SnHgSe2, atomically thin sheet, two monolayers in the same orientation, selenium above selenium
functional: r²SCAN+D3(BJ)
unit cell dimension a: 4.206 Å
average nearest-neighbor distance: 2.673 Å
vertical distance between the top and bottom atoms: 13.79 Å
center-to-center interlayer distance: 8.726 Å

Nb3S4 (P63/m, hexagonal), S-site B (B_S) (6-fold site), 1/16 substitution
functional: r²SCAN
unit cell dimension a: 9.561 Å
lattice parameter c: 3.406 Å
average bond length at the dopant site (6 nearest neighbors): 2.388 Å
per-atom volume change ΔV/V0: -1.120 %

Zr2W2C3 (R-3m), Hf substituting for W, 1 in 8
functional: r²SCAN
unit cell dimension a: 3.197 Å
lattice parameter c: 30.58 Å
average bond length at the dopant site (3 nearest neighbors): 2.222 Å
per-atom volume change ΔV/V0: 1.769 %

gadolinium monosilicide (Pnma, orthorhombic)
functional: B3LYP
unit cell dimension a: 8.090 Å
unit-cell edge length b: 3.908 Å
lattice parameter c: 5.819 Å
lab value: a = 7.973, b = 3.858, c = 5.753 Å (diffraction, on the paper's own axes)

AlI3 (P21/c)
functional: vdW-DF2
unit cell dimension a: 9.952 Å
unit-cell edge length b: 6.269 Å
lattice parameter c: 12.260 Å
unit cell parameter beta: 107.82 degrees

SCOC (I4/mmm, tetragonal)
functional: r²SCAN+D3
unit cell dimension a: 3.947 Å
lattice parameter c: 15.569 Å
lab value: a = 3.972, c = 15.613 Å (K2NiF4-type body-centred tetragonal, 300 K, neutron diffraction)

InGa3N3As (Cm, monoclinic), N-site Si (Si_N) (next to 3 Ga and 1 In), 1/12 substitution
functional: r²SCAN
unit cell dimension a: 12.36 Å
unit-cell edge length b: 3.629 Å
lattice parameter c: 6.096 Å
average bond length at the dopant site (4 nearest neighbors): 2.432 Å
per-atom volume change ΔV/V0: 3.631 %

WPt5Zn4 (P4/mmm, tetragonal)
functional: r²SCAN
unit cell dimension a: 2.809 Å
lattice parameter c: 18.27 Å
D_calc: 16.38 g cm⁻³
average nearest-neighbor distance: 2.689 Å
minimum interatomic distance: 2.665 Å

6R-TaS2 (R3m), Nb substituting for Ta (site 2 of 2), 12.5% Nb
functional: r²SCAN+D3(BJ)
unit cell dimension a: 3.342 Å
lattice parameter c: 35.75 Å
average bond length at the dopant site (6 nearest neighbors): 2.476 Å
per-atom volume change ΔV/V0: 0.030 %

ε-titanium(II) oxide, Ti-site Ce (Ce_Ti) (6-fold site), with 16.7% cerium
functional: r²SCAN
unit cell dimension a: 5.120 Å
lattice parameter c: 3.037 Å
average bond length at the dopant site (6 nearest neighbors): 2.336 Å
per-atom volume change ΔV/V0: 12.04 %

huntite-type gadolinium ferroborate
functional: r²SCAN+D4
unit cell dimension a: 9.556 Å
lattice parameter c: 7.556 Å
lab value: a = 9.52, c = 7.544 Å (297 K, diffraction)

monochlorogermane (Cmc21, orthorhombic)
functional: HSE06+D3
unit cell dimension a: 7.226 Å
unit-cell edge length b: 5.603 Å
lattice parameter c: 8.400 Å
D_calc: 2.170 g cm⁻³
average nearest-neighbor distance: 1.651 Å
minimum first-shell distance around Ge: 1.515 Å